Calculated properties

| Formula | Space group | Method | Remark | Result | lab value |
|---|---|---|---|---|---|
| FeCoB | Fmmm | r2SCAN meta-GGA | - | maximum local magnetic moment 2.40 Bohr magnetons; unsigned degree of spin polarisation at E_F 59 %; lowest energy among non-FM spin configurations, referenced to FM 102 meV per magnetic atom | - |
| monoclinic Zn2Ni2O5 (zinc nickel oxide) | Cm | r2SCAN+U | the magnetic order is undecided | maximum local magnetic moment 1.66 Bohr magnetons; volume magnetization μ_0M 0.26 T; unsigned degree of spin polarisation at E_F 95 %; lowest energy among non-FM spin configurations, referenced to FM 0.0 meV per magnetic atom | - |
| tetragonal HfZr7Mo8O32 (hafnium zirconium molybdenum oxide) | I-42m | r2SCAN+U | - | maximum local magnetic moment 1.31 Bohr magnetons; volume magnetization μ_0M 0.37 T; lowest energy among non-FM spin configurations, referenced to FM 1 meV per magnetic atom | - |
| triclinic Ni2IrO5 (nickel iridium oxide) | P-1 | HSE06 hybrid DFT | - | maximum local magnetic moment 1.66 Bohr magnetons; volume magnetization μ_0M 0.00 T | - |
| DyFe4Be | P6/mmm | r2SCAN meta-GGA | 4f moments left out | maximum local magnetic moment 2.66 Bohr magnetons; volume magnetization μ_0M 1.21 T; unsigned degree of spin polarisation at E_F 48 %; lowest energy among non-FM spin configurations, referenced to FM 53 meV per magnetic atom | - |
| triclinic CoRuF6 (cobalt ruthenium fluoride) | P-1 | r2SCAN+U+rVV10 | - | maximum local magnetic moment 2.62 Bohr magnetons; volume magnetization μ_0M 0.00 T; lowest energy among non-FM spin configurations, referenced to FM -15 meV per magnetic atom | - |
| orthorhombic SrCuO2 | - | r2SCAN+U+rVV10 | - | maximum local magnetic moment 0.58 Bohr magnetons; volume magnetization μ_0M 0.00 T; lowest energy among non-FM spin configurations, referenced to FM -159 meV per magnetic atom | - |
| Cu4VO4 | P21/m | r2SCAN+U | - | maximum local magnetic moment 1.47 Bohr magnetons; volume magnetization μ_0M 0.00 T; lowest energy among non-FM spin configurations, referenced to FM -77 meV per magnetic atom | - |
| Li4AgTiSi2O9 | P4mm | HSE06 hybrid DFT | - | maximum local magnetic moment 0.48 Bohr magnetons; volume magnetization μ_0M 0.00 T; lowest energy among non-FM spin configurations, referenced to FM -42 meV per magnetic atom | - |
| scheelite-type KOsO4 | - | r2SCAN meta-GGA | - | maximum local magnetic moment 0.30 Bohr magnetons; volume magnetization μ_0M 0.00 T; lowest energy among non-FM spin configurations, referenced to FM -13 meV per magnetic atom | - |
| tetragonal CoPdSi (cobalt palladium silicide) | P4/nmm | revTPSS | the magnetic order is undecided | maximum local magnetic moment 0.20 Bohr magnetons; volume magnetization μ_0M 0.06 T; unsigned degree of spin polarisation at E_F 25 %; lowest energy among non-FM spin configurations, referenced to FM 0.0 meV per magnetic atom | - |
| B20 MnSi | - | DFT (PBEsol) | - | maximum local magnetic moment 0.91 Bohr magnetons; volume magnetization μ_0M 0.48 T; unsigned degree of spin polarisation at E_F 32 %; lowest energy among non-FM spin configurations, referenced to FM 20 meV per magnetic atom | ordered moment = 0.4 μB (for Mn, roughly, in the limit of 0 K), saturation magnetisation = 0.188 T (field-induced saturation, low temperature) |
| Y3Co | Pnma | r2SCAN meta-GGA | - | maximum local magnetic moment 0.99 Bohr magnetons; volume magnetization μ_0M 0.00 T; unsigned degree of spin polarisation at E_F 0.00 %; lowest energy among non-FM spin configurations, referenced to FM -19 meV per magnetic atom | - |
| monoclinic ReSiO4 | C2/m | HSE06 hybrid DFT | - | maximum local magnetic moment 0.91 Bohr magnetons; volume magnetization μ_0M 0.00 T | - |
| monoclinic ZnNi2ZrO5 (zinc nickel zirconium oxide) | Pc | r2SCAN+U | - | maximum local magnetic moment 1.67 Bohr magnetons; volume magnetization μ_0M 0.00 T; lowest energy among non-FM spin configurations, referenced to FM -74 meV per magnetic atom | - |
| V4GaSnC2 | P-6m2 | r2SCAN meta-GGA | the magnetic order is undecided | maximum local magnetic moment 0.27 Bohr magnetons; volume magnetization μ_0M 0.00 T; unsigned degree of spin polarisation at E_F 0.00 %; lowest energy among non-FM spin configurations, referenced to FM -1 meV per magnetic atom | - |